{"compound": "cubic Cs2PtH6", "space_group": "Fm-3m, no. 225", "method": "DFT (r2SCAN)", "vibrational entropy at 50 K [J/(mol K)]": 52.2, "vibrational entropy at 100 K [J/(mol K)]": 99.9, "vibrational entropy at 200 K [J/(mol K)]": 157.5, "vibrational entropy at 298 K [J/(mol K)]": 199.8, "vibrational entropy at 600 K [J/(mol K)]": 297.9, "vibrational entropy at 1000 K [J/(mol K)]": 389.7}
{"compound": "EuVO4", "space_group": "I41/a", "method": "DFT (r2SCAN)", "vibrational entropy at 50 K [J/(mol K)]": 7.2, "vibrational entropy at 100 K [J/(mol K)]": 30.0, "vibrational entropy at 200 K [J/(mol K)]": 79.2, "vibrational entropy at 298 K [J/(mol K)]": 120.0, "vibrational entropy at 600 K [J/(mol K)]": 208.2, "vibrational entropy at 1000 K [J/(mol K)]": 280.8}
{"compound": "a-Ge–Sb–Se (32 at.% Ge, 32 at.% Sb and 36 at.% Se)", "method": "r2SCAN+rVV10", "remark": "a learned potential made the glass", "S_vib at room temperature [k_B per atom]": 5.09, "E_ZPE [meV per atom]": 24.2}
{"compound": "CMo2", "space_group": "P-3m1", "method": "PBEsol+DMFT", "Sommerfeld constant [mJ/(mol K²)]": 3.681, "expt.": "CMo2 (Pbcn): Sommerfeld coefficient 5.61 mJ/(mol K²) (at a low temperature, from the heat capacity, on a polycrystal)"}
{"compound": "Ba2AmMoO6", "space_group": "C2/m", "method": "r2SCAN+U", "density of states at the Fermi level [per eV per atom]": 0.03, "bare linear specific-heat coefficient γb [mJ/(mol K²)]": 0.8, "ρ [g cm⁻³]": 7.67, "formation enthalpy with spin-orbit coupling [eV/atom]": -2.920}
{"compound": "Ce2Ac3UN6", "space_group": "C2/m", "method": "DFT (r2SCAN)", "distance to the convex hull [meV per atom]": 5, "cohesive energy per atom [eV/atom]": 5.89, "density of states at the Fermi level [per eV per atom]": 0.30, "bare linear specific-heat coefficient γb [mJ/(mol K²)]": 8.5, "ρ [g cm⁻³]": 9.90, "formation enthalpy with spin-orbit coupling [eV/atom]": -1.512}
{"compound": "orthorhombic Pd7Au3Zn2", "space_group": "Fmmm, no. 69", "method": "DFT (r2SCAN)", "distance to the convex hull [meV per atom]": 37, "cohesive energy per atom [eV/atom]": 3.75, "density of states at the Fermi level [per eV per atom]": 0.56, "bare linear specific-heat coefficient γb [mJ/(mol K²)]": 15.8, "ρ [g cm⁻³]": 13.25, "formation enthalpy with spin-orbit coupling [eV/atom]": -0.263}
{"compound": "pyrite-type RuS2", "space_group": "Pa-3", "system": "at 6 GPa", "method": "PET-OMAD-S (machine-learned potential)", "softest optical mode frequency at q = 0 (negative if unstable) [cm^-1]": 177.8, "average linear CTE at room temperature [10⁻⁶/K]": 6.081, "Grüneisen parameter at room temperature": 1.566, "Cp (300 K) [J/(mol K)]": 62.01, "entropy at 298.15 K [J/(mol K)]": 55.11, "expt.": "RuS2 (Pa-3) at ambient pressure: heat capacity 60.81 J/(mol K) (powder, 298.15 K, adiabatic calorimetry), standard entropy 56.04 J/(mol K) (powder, 298.15 K, adiabatic calorimetry)"}
{"compound": "cubic Ba3Ir4In4", "space_group": "I-43m, no. 217", "method": "DFT (r2SCAN)", "distance to the convex hull [meV per atom]": 39, "cohesive energy per atom [eV/atom]": 4.44, "density of states at the Fermi level [per eV per atom]": 0.90, "bare linear specific-heat coefficient γb [mJ/(mol K²)]": 23.3, "ρ [g cm⁻³]": 9.56, "formation enthalpy with spin-orbit coupling [eV/atom]": -0.428}
{"compound": "trigonal Ru3Ir2Co5", "space_group": "P3m1, no. 156", "method": "PBEsol+DMFT", "Sommerfeld constant [mJ/(mol K²)]": 103.6}
{"compound": "tetragonal SmPdSb2", "space_group": "P4/nmm, no. 129", "method": "r2SCAN, quasi-harmonic to first order, at constant pressure, with the electrons' part, if any", "heat capacity at constant pressure at room temperature (r2SCAN) [J/(mol K)]": 101.6}
{"compound": "cubic Ca12Cu6Al", "space_group": "Im-3, no. 204", "method": "DFT (r2SCAN)", "distance to the convex hull [meV per atom]": 51, "cohesive energy per atom [eV/atom]": 2.80, "density of states at the Fermi level [per eV per atom]": 0.74, "bare linear specific-heat coefficient γb [mJ/(mol K²)]": 33.2, "ρ [g cm⁻³]": 2.75}
{"compound": "orthorhombic Ta3B4", "space_group": "Immm, no. 71", "method": "DFT (r2SCAN)", "distance to the convex hull [meV per atom]": 0.0, "cohesive energy per atom [eV/atom]": 7.77, "density of states at the Fermi level [per eV per atom]": 0.24, "bare linear specific-heat coefficient γb [mJ/(mol K²)]": 4.06, "ρ [g cm⁻³]": 13.49, "formation enthalpy with spin-orbit coupling [eV/atom]": -0.826, "expt.": "density 13.6 g/cm³ (δ, orthorhombic, theoretical density)"}
{"compound": "hexagonal NbVSe4", "space_group": "P6_3/mmc, no. 194", "system": "double counting: fixed, bands: pbesol, kelvin: 600", "method": "PBEsol+DMFT at 600 K with a fixed double counting", "share of the density of states projected onto magnetic ions at the poorer gap edge in dynamical mean-field theory (0 if there is no gap or a wide band sets it) [%]": 0.00, "electronic heat capacity coefficient by DMFT [mJ/(mol K²)]": 24.6}
{"compound": "tetragonal SrLaTi2O6", "space_group": "I-42m, no. 121", "method": "r2SCAN+U", "distance to the convex hull [meV per atom]": 11, "density of states at the Fermi level [per eV per atom]": 0.20, "bare linear specific-heat coefficient γb [mJ/(mol K²)]": 4.6, "ρ [g cm⁻³]": 5.73}
{"compound": "trigonal Bi2In2Te5", "space_group": "P-3m1, no. 164", "method": "r2SCAN+rVV10", "vibrational entropy at 50 K [J/(mol K)]": 108.9, "vibrational entropy at 100 K [J/(mol K)]": 228.6, "vibrational entropy at 200 K [J/(mol K)]": 373.5, "vibrational entropy at 298 K [J/(mol K)]": 460.8, "vibrational entropy at 600 K [J/(mol K)]": 616.5, "vibrational entropy at 1000 K [J/(mol K)]": 730.8}
{"compound": "orthorhombic Ca2SnO4", "space_group": "Pbam, no. 55", "method": "r2SCAN, harmonic, at constant volume", "harmonic phonon specific heat Cph at 298 K using the r2SCAN functional [J/(mol K)]": 138.6}
{"compound": "Fe2PdMn6", "space_group": "C2/m", "method": "PBEsol+DMFT", "remark": "not the ground state", "Sommerfeld constant [mJ/(mol K²)]": 86.670}
{"compound": "orthorhombic Mg2ZnBi2", "space_group": "Ibam, no. 72", "method": "r2SCAN+rVV10", "heat capacity Cv at 50 K [J/(mol K)]": 59.5, "heat capacity Cv at 100 K [J/(mol K)]": 96.5, "heat capacity Cv at 200 K [J/(mol K)]": 116.0, "heat capacity Cv at 298 K [J/(mol K)]": 120.5, "heat capacity Cv at 600 K [J/(mol K)]": 123.5, "heat capacity Cv at 1000 K [J/(mol K)]": 124.5}
{"compound": "tetragonal BaZnSb2", "space_group": "P4/nmm, no. 129", "method": "r2SCAN+rVV10", "distance to the convex hull [meV per atom]": 6, "cohesive energy per atom [eV/atom]": 3.13, "density of states at the Fermi level [per eV per atom]": 0.10, "bare linear specific-heat coefficient γb [mJ/(mol K²)]": 0.96, "ρ [g cm⁻³]": 6.23, "formation enthalpy with spin-orbit coupling [eV/atom]": -0.752, "expt.": "BaZnSb2 (SrZnBi2 type, I4/mmm): density 6.12 g/cm³ (single crystal, X-ray density, X-ray diffraction)"}
{"compound": "SrAuZn2Sn", "space_group": "I4mm", "method": "DFT (r2SCAN)", "distance to the convex hull [meV per atom]": 31, "cohesive energy per atom [eV/atom]": 2.78, "density of states at the Fermi level [per eV per atom]": 0.31, "bare linear specific-heat coefficient γb [mJ/(mol K²)]": 3.70, "ρ [g cm⁻³]": 7.83, "formation enthalpy with spin-orbit coupling [eV/atom]": -0.501}
{"compound": "trigonal Ta3Mn8In", "space_group": "P3m1, no. 156", "method": "DFT (r2SCAN)", "distance to the convex hull [meV per atom]": 37, "cohesive energy per atom [eV/atom]": 4.38, "density of states at the Fermi level [per eV per atom]": 0.67, "bare linear specific-heat coefficient γb [mJ/(mol K²)]": 18.8, "ρ [g cm⁻³]": 10.59, "formation enthalpy with spin-orbit coupling [eV/atom]": -0.043}
{"compound": "tetragonal FeCoSn2", "space_group": "P4/mmm, no. 123", "method": "PBEsol+DMFT", "Sommerfeld constant [mJ/(mol K²)]": 35.328}
{"compound": "tetragonal Sr2MgIn3Al4", "space_group": "P-4m2, no. 115", "method": "DFT (r2SCAN)", "distance to the convex hull [meV per atom]": 53, "cohesive energy per atom [eV/atom]": 2.99, "density of states at the Fermi level [per eV per atom]": 0.21, "bare linear specific-heat coefficient γb [mJ/(mol K²)]": 5.0, "ρ [g cm⁻³]": 4.32}